At the PBEsol level, CaMg2Ag2 in No. 139 (+2% biaxial strain parallel to (100), zero out-of-plane strain) shows a lowest zone-center optical phonon frequency (negative if imaginary) of 77.97 cm^-1.
According to r²SCAN, Nb6VSn in No. 65 has a mean Bader atomic volume of niobium of 17.7 Å^3, a mean Bader atomic volume of vanadium of 13.7 Å^3 and a mean Bader atomic volume of tin of 22.5 Å^3.
At the r²SCAN level, Cu2AgGa2 in No. 65 shows a width of the energy range where the principal components of Re ε differ in sign of 0.00 eV and a mean interband ε″ (800–2500 nm) of 35.
At the r²SCAN level, La3Ag2Zn2Si4 in No. 71 shows a per-atom electron population of the occupied Zn(3d) states of 9.9, a centroid of the occupied Zn 3d PDOS (E_F = 0) of -7.60 eV, a per-atom electron population of the occupied Si(3p) states of 3.3 and a centroid of the occupied Si 3p PDOS (E_F = 0) of -2.66 eV.
At the HSE06 level, an oxygen self-interstitial (O_i) in monoclinic Bi2O3 shows a (+2/0) transition level above the valence band of 0.76 eV, a (+2/0) transition level below the conduction band of 2.61 eV, a (0/−2) transition level above the valence band of 1.28 eV and a (0/−2) transition level below the conduction band of 2.09 eV.
According to PBEsol, V4C2AsSe in No. 187 (at the lattice parameters of Ti4C2AsSe) has a density of states N(E) averaged over approximately E_F ± 0.2 eV of 0.838 states/eV per atom.
According to r2SCANh, Ag16ScB15Se32 in No. 82 has a mean atomic volume of 19.5 A^3/atom.
According to phonons alone in r2SCAN, at 300 K, YCu4P2 in No. 136 has a conduction-electron mean free path at 300 K calculated with r2SCAN plus any correction for spin-orbit interaction of 11.9 nm and a resistivity due to electron-phonon scattering at 300 K of 17.14 uOhm cm.
According to r²SCAN, Y7ScO12 in No. 15 has a shear modulus of elasticity of 67 GPa and a Young's modulus E of 176 GPa.
According to r2SCAN+rVV10, C17H16BrClN2Pt in No. 2 has an E above hull of 242 meV/atom, a cohesive energy per atom of 4.95 eV per atom, a density ρ of 2.27 g cm⁻³ and a formation enthalpy with spin-orbit coupling of -0.030 eV per atom.
At the r²SCAN level, Y5Zn4Al in No. 123 shows a resistivity–mean free path product along the worst axis of 25.6 ×10⁻¹⁶ Ω m².
According to r2SCAN+rVV10, amorphous Ta0.59Y0.22La0.19Ox (remark: a learned potential made the glass) has a constant-volume specific heat (harmonic approximation, 100 K) of 0.142 J/g·K, a constant-volume specific heat (harmonic approximation, 150 K) of 0.205 J/g·K, a constant-volume specific heat (harmonic approximation, 200 K) of 0.253 J/g·K, a constant-volume specific heat (harmonic approximation, 250 K) of 0.289 J/g·K, a constant-volume specific heat (harmonic approximation, 300 K) of 0.315 J/g·K and a constant-volume specific heat (harmonic approximation, 400 K) of 0.349 J/g·K.
According to PET-OMat-S (machine-learned potential), Nb3Ir3Ge2Si in No. 189 has a mean atomic volume of 15.6 A^3/atom.
According to r²SCAN, SrPtCu2 in No. 59 has a per-atom electron population of the occupied Pt(5d) states of 9.4, a centroid of the occupied Pt 5d PDOS (E_F = 0) of -3.11 eV, a per-atom electron population of the occupied Cu(3d) states of 9.8 and a centroid of the occupied Cu 3d PDOS (E_F = 0) of -2.87 eV.
At the r²SCAN level, YSeF in No. 63 shows a conduction-band Fröhlich electron–phonon coupling constant of 5.36, a binding energy of the electron polaron of 217 meV, a Fröhlich electron-phonon coupling parameter for holes of 2.45, a polaron binding energy for holes of 96 meV, a hole polaron effective mass of 1.4 m_e and an average energy of the polar longitudinal-optic modes of 37 meV.
At the r²SCAN level, SrZn2Al2 in No. 139 shows a V_zz(Sr) of 2.51 ×10²¹ V/m², a quadrupole asymmetry parameter for strontium of 0.00, a magnitude of the Sr quadrupole coupling constant of 18.5 MHz, a Sr NQR frequency ν_NQR (highest line) of 3.08 MHz, a V_zz(Zn) of -1.16 ×10²¹ V/m² and a quadrupole asymmetry parameter for zinc of 0.00.
At the r²SCAN level, Sc7GaN7 in No. 156 shows a density ρ of 4.50 g cm⁻³, a formation energy with respect to competing phases of 118 meV/atom, a cohesive energy per atom of 6.22 eV per atom and a total density of states (TDOS) at E_F of 0.27 per eV per atom.
At the PET-MAD-S 1.6 (machine-learned potential) level, Na2FeC5N6H4O3 in No. 58 (-2% isotropic strain within the (001) plane) shows a mean atomic volume of 12.9 A^3/atom. Experimentally, unstrained Na2FeC5N6H4O3 (Pnnm) has a volume of 13.72 Å³/atom (293 K, diffraction).
At the r²SCAN level, BeCd4S5 in No. 82 shows a formation energy of -0.89 eV per atom.
At the r²SCAN level, IrSiS in P21/c shows a mean Ir on-site force constant of 330 N/m, a mean Si on-site force constant of 256 N/m and a mean S on-site force constant of 195 N/m.
According to r²SCAN, HfNiGa in No. 190 has an unscreened Drude plasma energy of 2.21 eV, a minimum Drude plasma frequency over polarization directions of 0.91 eV, a ħω of the lowest plasmon of 16.99 eV, an opaque-surface solar absorptance α_sol of 45 %, a daylight transmission at 10 nm thickness of 16 % and a width of the energy range where the principal components of Re ε differ in sign of 0.24 eV.
According to r2SCAN+rVV10, RhNb2O7 in P1 has a mean atomic volume of 11.5 A^3/atom.
According to r²SCAN, La2Fe14C in No. 136 has a La-5d N(E_F) per eV per La atom of 0.51, a La-4f N(E_F) per eV per La atom of 0.066, a Fe-3d N(E_F) per eV per Fe atom of 0.41 and a C-2p N(E_F) per eV per C atom of 0.37.
At the r²SCAN level, Y2NiGa2 in No. 12 shows a mean atomic volume of 20.4 A^3/atom.
According to r2SCAN+rVV10 with HSE06 band edges, the cubic SiGe(110)/hexagonal GdInO3(11-20) heterojunction (remark: 4f levels left out) has a VBO (SiGe relative to GdInO3) of 2.67 eV and a CBO (SiGe relative to GdInO3) of 0.14 eV.
At the r2SCAN+rVV10 level, ZrSiTe in No. 129 shows a smallest silicon–silicon separation d_min of 2.60 Å, a d_NN(Zr–Si) of 2.82 Å and a d_NN(Zr–Te) of 2.93 Å.
According to r²SCAN, SrMg11Rh in No. 12 has a C11 of 69.2 GPa, a C12 of 27.4 GPa, a C13 of 24.2 GPa, a C22 of 66.6 GPa, a C23 of 37.3 GPa and a C33 of 62.3 GPa.
According to r²SCAN, PtRhAl2 in No. 139 has a formation energy of -1.08 eV per atom.
At the r²SCAN level, YbMgAu in Pnma shows a density ρ of 9.60 g cm⁻³, a formation energy with respect to competing phases of -75 meV/atom, a cohesive energy per atom of 3.12 eV per atom and a total density of states (TDOS) at E_F of 0.74 per eV per atom.
At the HSE06 level, AgInCl4 in No. 82 (remark: doubtful: it relaxed to a cell whose proportions differ from the given one's by over 8%) shows a Θ_D (elastic) of 68.75 K.
At the HSE06 level, Li2MnF6 in No. 164 shows a calculated minimum direct band gap of 5.13 eV.
According to MS-B86bl, MnFe in No. 65 (remark: doubtful) has a density of states N(E) averaged over approximately E_F ± 0.2 eV of 0.726 states/eV per atom and a largest local magnetic moment (spin contribution) of 2.233 Bohr magnetons.